Computed values

r²SCAN run on Ta2VFe (P4/mmm) finished: convex hull distance ΔE_hull = 57 meV atom⁻¹, cohesion energy = 6.37 eV/atom, density of states at the Fermi level = 0.73 per eV per atom, γ_bare = 6.88 mJ/(mol K²), crystal density = 12.99 g/cm^3, ΔE_f with SOC = -0.065 eV/atom
r²SCAN run on Sr5Al6 (P-6m2, hexagonal) finished: convex hull distance ΔE_hull = 20 meV atom⁻¹, cohesion energy = 3.03 eV/atom, density of states at the Fermi level = 0.58 per eV per atom, γ_bare = 15.1 mJ/(mol K²), crystal density = 3.13 g/cm^3
r²SCAN run on Hf2ZrIrCu2Al3 (Amm2, orthorhombic) finished: convex hull distance ΔE_hull = 2 meV atom⁻¹, cohesion energy = 5.55 eV/atom, density of states at the Fermi level = 0.65 per eV per atom, γ_bare = 13.68 mJ/(mol K²), crystal density = 9.44 g/cm^3, ΔE_f with SOC = -0.651 eV/atom
r²SCAN+rVV10 run on PaAsTe (I4/mmm, tetragonal) finished: convex hull distance ΔE_hull = 0.0 meV atom⁻¹, cohesion energy = 5.20 eV/atom, density of states at the Fermi level = 0.74 per eV per atom, γ_bare = 5.25 mJ/(mol K²), crystal density = 9.54 g/cm^3, ΔE_f with SOC = -1.075 eV/atom
r²SCAN+rVV10 run on Cs3CeCu2Cl9 (P-3m1, trigonal) finished: convex hull distance ΔE_hull = 10 meV atom⁻¹, cohesion energy = 3.74 eV/atom, density of states at the Fermi level = 0.70 per eV per atom, γ_bare = 24.9 mJ/(mol K²), crystal density = 4.01 g/cm^3
r²SCAN+rVV10 run on Ba6Bi2NS (Fm-3m, cubic) finished: convex hull distance ΔE_hull = 102 meV atom⁻¹, cohesion energy = 3.87 eV/atom, density of states at the Fermi level = 0.47 per eV per atom, γ_bare = 11.1 mJ/(mol K²), crystal density = 5.74 g/cm^3, ΔE_f with SOC = -1.227 eV/atom
r²SCAN run on La3RuAu2 (Cmmm, orthorhombic) finished: convex hull distance ΔE_hull = 73 meV atom⁻¹, cohesion energy = 4.77 eV/atom, density of states at the Fermi level = 0.66 per eV per atom, γ_bare = 9.36 mJ/(mol K²), crystal density = 9.94 g/cm^3, ΔE_f with SOC = -0.626 eV/atom
r²SCAN run on Cu9Zn2Ga (P4/mmm, tetragonal) finished: convex hull distance ΔE_hull = 5 meV atom⁻¹, cohesion energy = 3.48 eV/atom, density of states at the Fermi level = 0.27 per eV per atom, γ_bare = 7.7 mJ/(mol K²), crystal density = 8.91 g/cm^3
r²SCAN run on LaRh (Cmcm, orthorhombic) finished: convex hull distance ΔE_hull = 43 meV atom⁻¹, cohesion energy = 5.45 eV/atom, density of states at the Fermi level = 0.34 per eV per atom, γ_bare = 1.62 mJ/(mol K²), crystal density = 8.50 g/cm^3
r²SCAN run on BaRh2P2 (C2/c, monoclinic) finished: convex hull distance ΔE_hull = 12 meV atom⁻¹, cohesion energy = 5.03 eV/atom, density of states at the Fermi level = 0.35 per eV per atom, γ_bare = 4.15 mJ/(mol K²), crystal density = 6.76 g/cm^3 [experiment: BaRh2P2 (I4/mmm): Sommerfeld coefficient = 9.2 mJ/(mol K²) (from 0.5 to 1.0 K, by heat capacity, on single crystals)]
r²SCAN run on La2Pd4AuGe3 (P-4m2) finished: convex hull distance ΔE_hull = 42 meV atom⁻¹, cohesion energy = 4.75 eV/atom, density of states at the Fermi level = 0.58 per eV per atom, γ_bare = 13.6 mJ/(mol K²), crystal density = 9.33 g/cm^3, ΔE_f with SOC = -0.815 eV/atom
r²SCAN run on ScNi6B4 (I-42m) finished: convex hull distance ΔE_hull = 116 meV atom⁻¹, cohesion energy = 5.48 eV/atom, density of states at the Fermi level = 0.45 per eV per atom, γ_bare = 11.8 mJ/(mol K²), crystal density = 7.05 g/cm^3
r²SCAN run on RuRh2Pt (P4/mmm) finished: convex hull distance ΔE_hull = 0.0 meV atom⁻¹, cohesion energy = 5.75 eV/atom, density of states at the Fermi level = 0.94 per eV per atom, γ_bare = 8.92 mJ/(mol K²), crystal density = 14.84 g/cm^3, ΔE_f with SOC = -0.038 eV/atom
r²SCAN run on ScTaN2 (R3m, rhombohedral) finished: convex hull distance ΔE_hull = 103 meV atom⁻¹, cohesion energy = 7.15 eV/atom, density of states at the Fermi level = 0.004 per eV per atom, γ_bare = 0.04 mJ/(mol K²), crystal density = 9.68 g/cm^3, ΔE_f with SOC = -1.758 eV/atom
r²SCAN run on Sc5ZrGa6 (Cmmm, orthorhombic) finished: convex hull distance ΔE_hull = 92 meV atom⁻¹, cohesion energy = 4.17 eV/atom, density of states at the Fermi level = 0.52 per eV per atom, γ_bare = 14.6 mJ/(mol K²), crystal density = 5.44 g/cm^3
r²SCAN run on Sc6ZnAs2 (P-62m) finished: convex hull distance ΔE_hull = 30 meV atom⁻¹, cohesion energy = 4.29 eV/atom, density of states at the Fermi level = 0.44 per eV per atom, γ_bare = 9.36 mJ/(mol K²), crystal density = 4.35 g/cm^3